Calculated properties

Crystal & Symmetry & System & experiment & Theory & Result \\
\hline
B6 Ba3 O16 Si2 & P$\bar{1}$ & at a temperature of 600 K & - & r²SCAN & median v$_{g}$ of heat-carrying phonons along the direction of lowest κ 1.9 km/s; κ-weighted median phonon lifetime for transport along the least conductive direction 4.5 ps \\
H6 Na2 Pt1 & Fm$\bar{3}$m & Ag-on-Na substitution (AgNa) & - & r²SCAN with HSE06 band edges & unpaired electron number in the q = +4 state 0.00; unpaired electron number in the q = +2 state 0.00; unpaired electron number in the q = +1 state 1; unpaired electron number in the q = 0 state 0.00 \\
Br2 Cl2 Mg1 Rb2 & I4/mmm & - & - & r²SCAN+rVV10 & ΔH$_{f}$ -2.21 eV atom⁻¹ \\
chalcopyrite copper gallium sulfide & I$\bar{4}$2d & -1% [110] uniaxial strain & unstrained CuGaS2 (I-42d): hole mass = 0.69 m_e (single crystal, Hall-effect analysis) & GLLB-SC & hole effective mass (harmonic mean over directions) 0.489 m0 \\
RuCo2Ag & P3m1 & - & - & PBEsol & lowest q = 0 optical phonon frequency ν$_{opt}$ (minus sign if imaginary) 68.53 1/cm \\
RhIn5 & Pmma & - & - & r²SCAN & elastic stiffness constant C$_{44}$ 16.7 GPa; elastic stiffness constant C$_{55}$ 28.0 GPa; elastic stiffness constant C$_{66}$ 42.6 GPa \\
Al1 Ga1 O2 Ti4 & P$\bar{6}$m2 & - & - & r²SCAN & Ti 3d electron count per atom (filled states) 2.8; occupied Ti 3d band center relative to the Fermi level -1.88 eV; Ga 4s electron count per atom (filled states) 1.1; occupied Ga 4s band center relative to the Fermi level -6.32 eV; Ga 4p electron count per atom (filled states) 2.3; occupied Ga 4p band center relative to the Fermi level -3.17 eV \\
P4/nmm Bi2OS2(001) on P63/mmc MoS2(0001) & - & - & - & r²SCAN+rVV10 with HSE06 band edges & valence band lineup (film measured from the substrate) 0.123 eV; conduction band lineup (film measured from the substrate) -0.384 eV \\